First-principles data

With r2SCAN with HSE06 band edges, we obtain for a F substitutional on Se ($\mathrm{F_{Se}}$) in Mg$_{6}$SeS$_{5}$ (space group C2/m) (in the growth that favours it most) an energy of defect formation with the Fermi level at the gap centre of 0.31 eV.
Calculations on UCaSr$_{2}$N$_{4}$ (space group P2/m) with r2SCAN yield a calculated E$_{g}$ (direct) of 1.26 eV and a calculated energy gap including spin-orbit interaction of 1.10 eV.
Calculations on SnKPS$_{4}$ (space group P2$_{1}$/c) with r2SCAN yield a lattice vibrational free energy at 50 K of 38 meV atom⁻¹, a lattice vibrational free energy at 100 K of 33 meV atom⁻¹, a lattice vibrational free energy at 200 K of 12 meV atom⁻¹, a lattice vibrational free energy at 298 K of -19 meV atom⁻¹, a lattice vibrational free energy at 600 K of -155 meV atom⁻¹ and a lattice vibrational free energy at 1000 K of -393 meV atom⁻¹.
With r2SCAN, we obtain for KLaFeC$_{6}$N$_{6}$ (space group P$\bar{3}$1c) a magnitude of the La quadrupole coupling constant of 43.9 MHz, a position of the highest-frequency peak in the lanthanum NQR spectrum of 9.40 MHz, an electric field gradient (EFG) V$_{zz}$ at iron nuclei of -0.32 ×10²¹ V/m², an iron electric field gradient (EFG) asymmetry parameter of 0.00, an electric field gradient (EFG) V$_{zz}$ at carbon nuclei of -6.68 ×10²¹ V/m² and a carbon electric field gradient (EFG) asymmetry parameter of 0.07.
With HSE06, we obtain for K2Al2As2O7 (space group P-3m1) a calculated E$_{g}$ (direct) of 5.73 eV and a calculated energy gap including spin-orbit interaction of 5.66 eV.
With r2SCAN, we obtain for Ac$_{2}$O$_{3}$ (space group P$\bar{3}$m1) (-2% biaxial strain in the (0001) plane) a cell volume per atom of 18.0 Å³/atom. As measured, unstrained Ac2O3 (P-3m1) has a volume of 18.16 Å³/atom (diffraction).
Calculations on In$_{3}$Rh$_{2}$Ti$_{2}$Zr (space group Amm2) with r2SCAN yield a ħω_p of 2.76 eV, a v$_{F}$,rms of 3.88 ×10⁵ m/s, a product of resistivity and mean free path of 27.1 ×10⁻¹⁶ Ω m², a lowest Drude plasma frequency of 1.91 eV, a maximum plasma frequency of 3.90 eV and a resistivity × MFP along the best axis of 14.7 ×10⁻¹⁶ Ω m².
Calculations on AlIn$_{3}$P$_{3}$As (space group Amm2) (-2.4% biaxial strain in the (010) plane) with r2SCAN yield an E$_{strain}$ of 12.74 meV atom⁻¹ and an average in-plane stress (tensile positive) of -3.445 GPa.
With r2SCAN, we obtain for ThAlSi2 (space group P-3m1) a formation energy of -0.47 eV per atom.
Calculations on a neutral Sn interstitial ($\mathrm{Sn_{i}}$) in SnTiSe$_{2}$Te$_{2}$ (space group P2/m) (24-atom cell, from the pure elements) with r2SCAN+D3(BJ) yield an E$_{f}$ of 0.11 eV.
Calculations on a ZnSe/Ge$_{1-x}$Sn$_{x}$ (x = 0.0625) heterostructure grown on Ge(110) with HSE06 with spin–orbit coupling (remark: this method failed a lab check: barrier for electrons) yield a conduction band discontinuity ΔE$_{c}$ (positive if higher in Ge$_{0.9375}$Sn$_{0.0625}$) of -0.137 eV.
With HSE06, we obtain for Cd$_{3}$Na$_{2}$Cl$_{8}$ (space group R$\bar{3}$m) a calculated E$_{g}$ (direct) of 5.03 eV.
Calculations on LiBi2RuO6 (space group P21/c) with r2SCAN yield a closest Ru–O contact distance of 1.95 angstrom, a closest Li–O contact distance of 2.09 angstrom and a closest Bi–O contact distance of 2.25 angstrom.
Calculations on Rh$_{4}$CaSi$_{3}$ (space group P4/mmm) with r2SCAN (remark: metallic, and in good metals electrons carry most of the heat) yield a ratio of bulk to shear moduli (K/G) of 2.12, a longitudinal wave velocity of 5.92 km/s, a transverse sound velocity of 3.18 km/s, a Debye velocity of 3.56 km/s, a Debye characteristic temperature of 422 K and a theoretical minimum κ$_{L}$ of 1.1 W/(m·K).
With PBEsol, we obtain for MnCo$_{4}$Fe (space group P6/mmm) (+2.4% uniaxial strain along [0001], other dimensions held) (remark: doubtful) a density of states within about 0.2 eV of the Fermi energy of 0.971 states/eV per atom, a spin polarization near the Fermi level of -40.48 %, a largest local spin magnetic moment μ$_{spin}$ of 2.945 Bohr magnetons, an E$_{strain}$ of 6.824 meV atom⁻¹ and a uniaxial tensile stress (negative in compression) of 8.096 GPa.
Calculations on ZnBa$_{8}$ (space group Fmmm) with r2SCAN yield an energy above the hull (EAH) of 83 meV atom⁻¹, an energy of cohesion of 1.94 eV per atom and a mass per unit volume of 3.58 g/cc.
With r2SCAN, we obtain for ScTaGe (space group I4/mmm) a magnetization M of 0.00 μB per atom.
With r2SCAN+rVV10 with HSE06 band edges, we obtain for an O substitutional on Sb ($\mathrm{O_{Sb}}$) in ordered Ga$_{0.5}$Al$_{0.5}$Sb (space group I$\bar{4}$2d) (remark: further charges may be stable) an E$_{ZPL}$ (electron capture, initial charge +1) of 0.83 eV, a lattice relaxation energy for electron capture by the +1 charge state of 0.37 eV, an average vibrational quantum for electron capture by a centre of charge +1 of 14 meV, a lower-bound Huang-Rhys factor for capture of an electron by the defect with charge +1 of 26.6, a classical barrier for nonradiative electron capture in the +1 charge state of 0.14 eV and an emission maximum assuming radiative electron capture by a center of charge +1 of 0.46 eV.
Calculations on AlBa$_{4}$Si$_{3}$ (space group Amm2) with r2SCAN yield a spin polarization of the current (negative for minority spin) of 0.00 %, a minimum plasma frequency over all directions of 0.69 eV, an ω$_{p}$ (maximum over directions) of 2.11 eV, a ρλ product of 58.1 10⁻¹⁶ Ω m², a resistivity × electron MFP, best axis of 35.2 10⁻¹⁶ Ω m² and a ρ × λ (worst-case axis) of 255.6 10⁻¹⁶ Ω m².
With HSE06, we obtain for ScSnF7 (space group P21) a high-frequency dielectric constant of 2.24, a RI of 1.50, an optical anisotropy Δn of 0.018, a sub-bandgap reflectance of 0.040 and an electronic dipole polarizability of 8.29 Å³ per formula unit.
With r2SCAN, we obtain for AlAu$_{3}$Ca$_{2}$Ge$_{4}$ (space group P$\bar{4}$m2) an electric field gradient (EFG) V$_{zz}$ at calcium nuclei of 1.42 ×10²¹ V/m², a calcium electric field gradient (EFG) asymmetry parameter of 0.06, a magnitude of the Ca quadrupole coupling constant of 1.40 MHz, a position of the highest-frequency peak in the calcium NQR spectrum of 0.300 MHz, an electric field gradient (EFG) V$_{zz}$ at aluminum nuclei of -1.64 ×10²¹ V/m² and an aluminum electric field gradient (EFG) asymmetry parameter of 0.00.
Calculations on F-43m TiCoSb(110) on R-3 Ba2BiSbO6(11-20) with r2SCAN+rVV10 with HSE06 band edges yield a valence band discontinuity ΔE$_{v}$ (positive if higher in TiCoSb) of 1.05 eV and a conduction band discontinuity ΔE$_{c}$ (positive if higher in TiCoSb) of -0.253 eV.
Calculations on Zn$_{2}$Ir$_{4}$ZrGe (space group P4/mmm) with r2SCAN yield a bulk modulus K of 233 GPa.
With r2SCAN, we obtain for MgSr$_{2}$S$_{3}$ (space group Pnma) (remark: without LO-TO splitting) a highest optical phonon frequency at Γ of 383 1/cm.
With r2SCAN, we obtain for Au$_{2}$Ti(110) surface (space group I4/mmm) (outermost layer Au2Ti, subsurface Au2Ti) a μ$_{loc}$ (topmost Ti atoms) of 0.94 Bohr magnetons.
With r2SCAN, we obtain for Rh$_{3}$Mg$_{2}$CaO$_{8}$ (space group R3m) an electric field gradient (EFG) V$_{zz}$ at calcium nuclei of 1.06 ×10²¹ V/m², a calcium electric field gradient (EFG) asymmetry parameter of 0.00, a magnitude of the Ca quadrupole coupling constant of 1.04 MHz and a position of the highest-frequency peak in the calcium NQR spectrum of 0.224 MHz.
Calculations on Pb$_{2}$Ti$_{6}$O(10$\bar{1}$0) surface (space group P$\bar{3}$m1) (outermost layer TiPb, subsurface 2 Ti) with r2SCAN yield a vacuum work function of 4.16 eV.
Calculations on amorphous Hf80Zr20 oxynitride with 50% N with r2SCAN+rVV10 (remark: a learned potential made the glass) yield a dens. of 9.24 g/cc.
Calculations on C$_{16}$H$_{6}$CuN$_{8}$ (space group P$\bar{1}$) with r2SCAN+rVV10 yield a mean atoms-in-molecules (AIM) charge on Cu of 0.98 e, a mean atoms-in-molecules (AIM) charge on C of 0.55 e, a mean atoms-in-molecules (AIM) charge on N of -1.31 e and a mean atoms-in-molecules (AIM) charge on H of 0.12 e.
With r2SCAN+U, we obtain for Cr$_{3}$Sr$_{2}$O$_{8}$(001) surface (space group P$\bar{1}$) (outermost layer Sr, subsurface 4 O) a half the trace of the surface stress tensor (tensile positive) of -0.4 N/m.
With r2SCAN, we obtain for Fe$_{5}$Ag$_{3}$Sr$_{6}$O$_{10}$Se$_{4}$ (space group C222) an average Bader volume per Ag atom of 18.6 Å³, an average Bader volume per Sr atom of 16.7 Å³, an average Bader volume per Fe atom of 9.5 Å³, an average Bader volume per O atom of 13.3 Å³ and an average Bader volume per Se atom of 27.9 Å³.
With HSE06, we obtain for C$_{18}$H$_{30}$Ag$_{6}$N$_{4}$O$_{18}$S$_{2}$ (space group P$\bar{1}$) a calculated E$_{g}$ (direct) of 3.13 eV and a calculated energy gap including spin-orbit interaction of 3.00 eV.